Simulation summary

HfNbO4 (I41md) by GW (G0W0 from HSE06) => computed VBM–CBM gap 2.09 eV
Li8NbO6 (P-1) by r2SCAN+rVV10 => computed VBM–CBM gap 0.67 eV
GdCoSi3 (I4mm) by DFT (r2SCAN) => computed VBM–CBM gap 0.00 eV
CuNi2Ge4O12 (P-1) by hybrid DFT (HSE06) => computed VBM–CBM gap 1.07 eV
C3H5NS2 (P-1), at 6 GPa by DFT (LDA) => computed VBM–CBM gap 2.15 eV
Ta2Ga (I4/mcm) by DFT (r2SCAN) => computed VBM–CBM gap 0.00 eV
MoP (P63/mmc), +2% biaxial strain in the (0001) plane, other dimensions held by WC => computed VBM–CBM gap 0.00 eV; vs expt.: unstrained MoP (P-6m2): band gap = 0 eV (a metal, no gap)
Ti3Sn (P4/mmm) by N12 => computed VBM–CBM gap 0.00 eV
CaSnO3 (R-3) by HSE12s => computed VBM–CBM gap 5.06 eV; vs expt.: band gap = 4.4 eV (powder, optical absorption)
Ga3AlBAs5 (R3m), on the lattice of Ga3AlBP5 by DFT-PBEsol => computed VBM–CBM gap 0.25 eV
Cr2FeNi3 (P4/mmm) by DFT (LDA) => computed VBM–CBM gap 0.00 eV
α′-gallium(III) sulfide (Cc) by DD-RSH-CAM with spin-orbit coupling => computed VBM–CBM gap 3.53 eV; vs expt.: band gap = 3.4 eV
HgIn2GaS3 (P-3m1) by HSE06+D3 => computed VBM–CBM gap 0.12 eV
Ca3AuSn3Ge2 (P-62m), (10-10) surface, 6.5 Å film by DFT (r2SCAN) => computed VBM–CBM gap 0.00 eV
CSe2 (carbon diselenide) (P4_2/mnm) by DFT (LDA) => computed VBM–CBM gap 1.80 eV
SnGe4C (010) (Cm), 7.6 Å film by hybrid DFT (HSE06) => computed VBM–CBM gap 0.61 eV